## monoclinic SrTi3(BO3)4 (C2)
HSE06 results
electronic dielectric constant: 3.81
n: 1.95
optical birefringence: 0.089
sub-gap reflectivity R: 0.104
electronic polarizability volume: 24.2 Å³ per formula unit

## monoclinic Rb2Zn2Si8O19 (C2)
r²SCAN results
electric field gradient V_zz at Rb: 2.40 ×10²¹ V/m²
quadrupole asymmetry parameter for rubidium: 0.83
magnitude of the Rb quadrupole coupling constant: 7.74 MHz
highest Rb NQR frequency: 4.29 MHz
electric field gradient V_zz at Zn: -5.40 ×10²¹ V/m²
quadrupole asymmetry parameter for zinc: 0.56

## MgMn5Br12 (C2/m)
HSE06 results
theoretical band gap: 4.11 eV

## tetragonal Hf3Mo2Ag (P4/mmm)
r²SCAN results
bare conduction-electron plasma energy E_p: 4.58 eV
minimum Drude plasma frequency over polarization directions: 3.78 eV
lowest plasmon energy: 13.82 eV
−ε_1/ε_2 at 633 nm: 0.29
fraction of incident sunlight absorbed by an opaque specimen: 40 %
visible light transmission (VLT) through a 10 nm film: 35 %

## monoclinic In7Ga2Sn2 (C2/m)
r²SCAN results
D(E_F): 0.41 per eV per atom

## tetragonal Y2FeGa (P4/mmm)
r²SCAN results
magnitude of the Ga quadrupole coupling constant: 19.2 MHz
highest Ga NQR frequency: 9.59 MHz

## monoclinic N3H (Cc)
r²SCAN + SOC results
r²SCAN energy gap with spin-orbit interaction: 4.37 eV

## hexagonal CsGdSeS (P-6m2)
r²SCAN+rVV10 results
E(VB) − E(VB−1) in the spin channel of the valence-band maximum: 0.00 eV

## NdMo6Se8 (R-3)
r²SCAN results
electric field gradient V_zz at Mo: -3.36 ×10²¹ V/m²
quadrupole asymmetry parameter for molybdenum: 0.64
magnitude of the Mo quadrupole coupling constant: 1.79 MHz
highest Mo NQR frequency: 0.502 MHz

## zincite (ZnO), hydrogen-gallium pair (H_i–Ga_Zn)
PBE0 results
remark: at or just beyond a band edge in HSE06
(2+/0) defect level above the top of the valence band: 3.00 eV
(2+/0) defect level below the bottom of the conduction band: 0.21 eV

## trigonal Rb3V5O14 (P31m), 300 K
r²SCAN results
phonon frequency at which cumulative κ_lat reaches 90% of the total: 513 1/cm

## LiCa2MnH6 (Fm-3m)
r²SCAN results
formation energy relative to the convex hull: 0.0 meV/atom
crystal binding energy relative to isolated atoms: 2.83 eV/atom
mass density: 2.73 g/cm³

## FeSnF6 (P-1)
r²SCAN+U and HSE06 results
electronic dielectric constant: 2.19
vibrational part of the static dielectric constant: 3.21
n: 1.48
optical birefringence: 0.014
sub-gap reflectivity R: 0.037
electronic polarizability volume: 7.45 Å³ per formula unit

## tetragonal Cs4Li4PoTe3 (I4mm)
r²SCAN+D3(BJ) results
theoretical band gap: 2.64 eV

## monoclinic Na2In2SiS6 (Cc), r2SCAN-optimized structure
G0W0 from r²SCAN results
theoretical band gap: 4.17 eV
experiment: band gap = 3.27 eV (monoclinic)

## alpha-C2SH (Ca2SiO3(OH)2)
r²SCAN results
average volume per atom: 11.5 Å3/atom
experiment: volume = 11.61 Å³/atom (diffraction)

## C20H30Li2N2O12 (P-1)
r²SCAN + SOC results
spin splitting ΔE_VB: 0.00 meV
valence-band spin-splitting coefficient α: 0.00 eV Å
conduction-electron spin splitting: 0.00 meV
coefficient α of the linear-in-k spin splitting in the conduction band: 0.00 eV Å

## K3Cu3P2 (R-3m), holes
r²SCAN + SOC results
remark: The undoped crystal's own electrons and holes change the coefficient by 10 μV/K or more up to 10¹⁸ per cm³ at 900 K, and the second set's often at heavier doping and lower temperature too. Those values hang on the gap, and on giving electrons and holes the same relaxation time. r2SCAN usually makes a gap too narrow. HSE06 gives these bands a gap of 2.08 eV
Seebeck coefficient at 900 K and a carrier concentration of 1e+18 cm⁻³: 775 μV/K
Seebeck coefficient at 900 K and a carrier concentration of 1e+19 cm⁻³: 591 μV/K
Seebeck coefficient at 900 K and a carrier concentration of 1e+20 cm⁻³: 394 μV/K
Seebeck coefficient at 900 K and a carrier concentration of 1e+21 cm⁻³: 201 μV/K

## rhombohedral ThMg3Rh4 (R-3m)
r²SCAN results
ε_2^inter(3 eV): 15
ε_2^inter(5 eV): 7.7

## CaLaPt8B2 (P6/mmm)
r²SCAN results
magnitude of the La quadrupole coupling constant: 74.9 MHz
highest La NQR frequency: 16.1 MHz
quadrupole asymmetry parameter for boron: 0.00

## rhombohedral Sm2Co2Cl (R-3m)
r²SCAN results
enthalpy of formation: -0.84 eV/atom

## Hf2TaNbGe2 (Immm), +3% shear strain between [001] and [010]
PET-OMAD-S (machine-learned potential) results
lowest ω_opt(Γ) (< 0 if imaginary): 86.27 1/cm

## triclinic OsCl2F3 (P-1)
r²SCAN+rVV10 results
electron effective mass at 5° from the b axis: 35 m_e

## hexagonal AgAlO2(10-10) deposited on cubic InP(100), fit 2
r²SCAN+rVV10 results
interfacial work of separation: 0.796 J/m²
d_min (film–substrate): 2.18 Å
dipole-induced potential shift at the interface: -0.0978 eV